Calculated properties

Formula; Space group; Case; Method; Remark; Result; experiment
WRuCu2; I4/mmm; -; DFT (r2SCAN); -; "phonon-limited in-plane resistivity ρ_ab at 300 K 15.26 μΩ cm; c-axis resistivity due to electron-phonon scattering at 300 K 29.71 μΩ cm; electron-phonon mass enhancement parameter λ 0.565; electron mean free path at 300 K 6.110 nm"; -
tetragonal PrOBr(001) deposited on tetragonal HgCdTe2(001) [zincblende (100)]; -; -; r2SCAN+rVV10; -; "work of separation (WoS) 0.18 J/m^2; shortest nearest-neighbor distance across the interface 3.53 Å; interfacial dipole shift -0.12 eV"; -
Rb2AuCdO; P21/m; -; r2SCAN+rVV10; -; "hyperbolic bandwidth 1.79 eV; mean ε2 over 800–2500 nm (interband only, no Drude term) 1.8"; -
ScMn12; I-4m2; -; DFT (r2SCAN); -; "main component V_zz of the EFG tensor at Sc 0.37 ×10²¹ V/m²; quadrupole asymmetry parameter for scandium 0.00; Sc quadrupolar coupling constant C_Q (absolute value) 1.96 MHz; highest Sc NQR frequency 0.419 MHz"; -
C2ZnN2Se2; P21/c; -; HSE06+D3(BJ); doubtful; harmonic mean of the directional hole effective masses 1.524 m₀; -
spinel Y2MgS4; -; Y vacancy, under the most favorable growth conditions for the defect; r2SCAN with HSE06 band edges; further charges may be stable; ΔH_f (E_F = E_VBM + E_g/2) 3.45 eV; -
GaAlSb2; P-4m2; Al vacancy; r2SCAN+rVV10 with HSE06 band edges; -; "(1-/2-) thermodynamic transition level above the valence band edge 0.34 eV; (1-/2-) thermodynamic transition level below the conduction band edge 0.76 eV; (2-/3-) thermodynamic transition level above the valence band edge 0.64 eV; (2-/3-) thermodynamic transition level below the conduction band edge 0.46 eV"; -
Sm3Co2Ge4; C2/m; -; DFT (r2SCAN); metallic, and in good metals electrons carry most of the heat; "Pugh's ratio B/G 1.64; longitudinal speed of sound 4.55 km s⁻¹; S-wave velocity V_S 2.64 km s⁻¹; average sound velocity 2.93 km s⁻¹; T_Debye 322 K; minimum lattice thermal conductivity κ_min 0.75 W/(m K)"; -
CoCuPt2NiAl5; Amm2; -; HSE12; -; atomic volume 13.3 A^3/atom; -
WS2; P-6m2; at 3 GPa; DFT (LDA); -; harmonic mean of the directional hole effective masses 0.834 m₀; WS2 (single-layer 2H, P63/mmc): hole mass = 0.45 m_e (monolayer, doped, 85 K, ARPES)
Sr4GeSi; R-3m; -; DFT (r2SCAN); -; "hole eff. mass (ab plane) 1.6 m₀; m_h* along c 1.7 m₀"; -
C2GeSi5; Pmm2; -; PET-OMat-S (machine-learned potential); -; formation energy from the elements 0.18 eV/atom; -
BeMn3O6; R3; -; hybrid DFT (HSE06); -; "volumetric mass density 4.568 g/cm^3; average nearest-neighbor distance ⟨d_NN⟩ 1.749 Å; lattice parameter a 4.800 Å; length of lattice vector c 14.74 Å; mean Be-site bond distance (CN = 6) 2.160 Å"; -
TiPd2; Immm; -; DFT (r2SCAN); -; "Pd quadrupolar coupling constant C_Q (absolute value) 145 MHz; highest Pd NQR frequency 41.3 MHz"; -
Pt2AgGa; P4/mmm; -; DFT (r2SCAN); -; "shear modulus of elasticity 57.3 GPa; Young's modulus 155 GPa; Poisson's ratio σ 0.35; volumetric mass density 15.3 g/cm^3; bulk modulus −V(∂P/∂V) 177 GPa; universal anisotropy index A^U 0.33"; -
WTeO6; Imma; -; hybrid DFT (HSE06); -; "calculated minimum direct band gap 4.14 eV; calculated band gap in the presence of spin-orbit coupling 3.80 eV"; -